Calculated properties

At the r2SCAN level, the (100) surface of orthorhombic scandium molybdate shows a VBM depth below vacuum of 8.46 eV. Measurements on YbAs (Fm-3m) find a C44 of 47 GPa (NaCl structure, single crystal, Brillouin scattering). According to rVV10, B1 ytterbium arsenide has an elastic modulus C33 of 146 GPa, an elastic modulus C44 of 17.5 GPa and an elastic modulus C66 of 17.5 GPa. According to r2SCAN+rVV10 shifted to the HSE06 gap, Na2PHS4 [Pmn21] has a direct absorption onset at α = 1 μm⁻¹ of 3.82 eV, a calculated offset of the absorption onset above the band gap of 0.52 eV, a direct absorption onset at α = 10 μm⁻¹ of 4.69 eV, an α_dir(589 nm) of 0.00 per μm and a limiting efficiency of a 0.5-micrometre-thick solar cell based on the direct absorption spectrum of 0.2 %. At the r2SCAN+rVV10 with HSE06 band edges level, tetragonal Pt2Si(100) on rhombohedral CuFeO2(01-12) (remark: this method failed a lab check: a barrier's change between two metals on one substrate) shows an n-type Schottky barrier of 0.95 eV and a p-type Schottky barrier of 0.76 eV. At the r2SCAN+rVV10 level, amorphous As30Ge20Te39S11 (remark: a learned potential made the glass) shows a mass density ρ_m of 4.846 g/cm3, an elastic modulus (E) of 20.112 GPa, a mean number of nearest neighbours of 2.710, a mean bond length of 2.541 Å and a formation energy of 0.033 eV/atom. At the r2SCAN+rVV10 level, C10H18BaN2O18 [C2/m] shows a convex hull distance ΔE_hull of 79 meV per atom, a cohesive energy of 4.76 eV/atom and a mass per unit volume of 2.24 g/cm3. At the r2SCAN + SOC level, positive charge carriers (holes) in Cs2H6TeO6Cl2 [P21/c] (remark: The holes are so heavy that they may hop rather than move in bands, which the calculation assumes) shows a thermoelectric power at 600 K and a carrier density of 1e+18 cm⁻³ of 812 μV K⁻¹, a thermoelectric power at 600 K and a carrier density of 1e+19 cm⁻³ of 614 μV K⁻¹, a thermoelectric power at 600 K and a carrier density of 1e+20 cm⁻³ of 415 μV K⁻¹ and a thermoelectric power at 600 K and a carrier density of 1e+21 cm⁻³ of 215 μV K⁻¹. Measurements on Pb3As2O8 (P21/c) find a volume of 15.04 Å³/atom (diffraction). At the r2SCAN+rVV10 level, Pb3As2O8 [C2/m] shows a cell volume per atom of 14.7 Å³/atom. At the r2SCAN+rVV10 with HSE06 band edges level, a Pb dopant on an In site in zinc-blende indium(III) phosphide (in the growth that favours it most) (remark: further charges may be stable) shows a defect formation energy with E_F halfway between the VBM and CBM of 0.67 eV. According to r2SCAN+rVV10, P3221 SiO2(10-10) on Pmc21 AlInN2(010) [wurtzite (10-10)] has a shortest distance across the interface of 1.76 Å. According to r2SCAN, Ca2Ni4ZnP3 [P-4m2] has a zz component of the Ca electric-field-gradient tensor in its principal axis system of 0.90 ×10²¹ V/m², a (V_xx − V_yy)/V_zz at the Ca site of 0.69, an abs(C_Q) for Ca of 0.886 MHz, a frequency of the uppermost Ca NQR line of 0.180 MHz, a zz component of the Zn electric-field-gradient tensor in its principal axis system of 0.17 ×10²¹ V/m² and a (V_xx − V_yy)/V_zz at the Zn site of 0.00. At the r2SCAN level, Pd6ZrSc [P4/mmm] shows a Bader partial charge averaged over Sc sites of 1.66 e, a Bader partial charge averaged over Zr sites of 1.81 e and a Bader partial charge averaged over Pd sites of -0.58 e. According to r2SCAN+rVV10, Amm2 BaTiO3(010) on F-43m CdS(110) has an interface separation energy of 1.18 J/m², a shortest distance across the interface of 2.44 Å and an interfacial dipole energy of -0.869 eV. At the PBEsol level, SnPbAg2O4 [P-6m2] (at 12 GPa) shows a calculated bandgap of 0.00 eV. Measurements on LiNbO3 (R3c) find a smallest direct gap of 4.3 eV (single crystal, 298 K, direct transition). According to r2SCAN, LiNbO3 [Pnma] has a calculated minimum direct energy gap of 3.04 eV. At the r2SCAN level, the (100) surface of Pt7Hf [I4/mmm] (5.9 Å film) shows a mean NN distance of 2.738 Å, a geometric slab thickness excluding atomic radii of 4.046 Å and a closest atom–atom distance of 2.728 Å.